DFT results

crystal, space group, system, functional, cell volume per atom [Å3/atom], experiment
MgCd4S4Te, R3m, -1.2% uniaxial strain along [0001], MACE-MPA-0 (machine-learned potential), 27.4, -
Y2CuPdO6, P21/c, -, r²SCAN+U, 11.4, -
EuBiW2O9, Pnma, -, HSE06, 14.1, "volume 13.99 Å³/atom (293 K, diffraction)"
Mg3O2(SeO3), P2/c, -, r²SCAN+rVV10, 10.4, -
Sc11V8C19, R3m, -, r²SCAN, 11.6, -
Sc3Ni2Os4, I41/amd, -, r²SCAN, 15.6, -
CeBr3Cl, Imma, -, r²SCAN+rVV10, 33.5, -
BOS, P1, -, r²SCAN+rVV10, 14.7, -
PdGe3Te4, Imm2, -, r²SCAN+rVV10, 24.4, -
Ca3Ga2Sb4, C2/c, -, PBEsol, 28.7, -
Ta4CN, C2/m, -, HSE06, 13.5, -
Ba13In2, P-1, -, r²SCAN, 58.0, -
Ca2La2Ir, P4/mmm, -, PET-OMat-S (machine-learned potential), 37.3, -
Zr0.75Y0.25B12, Fm-3m, random alloy, r²SCAN, 7.8, -
Sc3NiIn2, P4/mmm, -, r²SCAN, 20.1, -
Ra3Nb2S7, I4/mmm, -, r²SCAN+rVV10, 25.5, -
Pb2CdCl6, P-31m, -, r²SCAN+rVV10, 28.9, -
Ba2ReO5, Pnma, -, r²SCAN, 15.2, volume 15.08 Å³/atom (diffraction)
InHf3Se6, P-31m, -, r²SCAN+rVV10, 28.6, -
TiMo7S16, Cm, -, r²SCAN+D4, 18.1, -
SrPtSi2Ge, I4mm, -, HSE06, 19.1, -
RhPd2In4, I4/mmm, -, r²SCAN, 19.1, -
Ti5Se4, I4/m, -, PET-OMAD-S (machine-learned potential), 17.6, -
Sr2NiP2, C2/m, -, r²SCAN, 22.3, -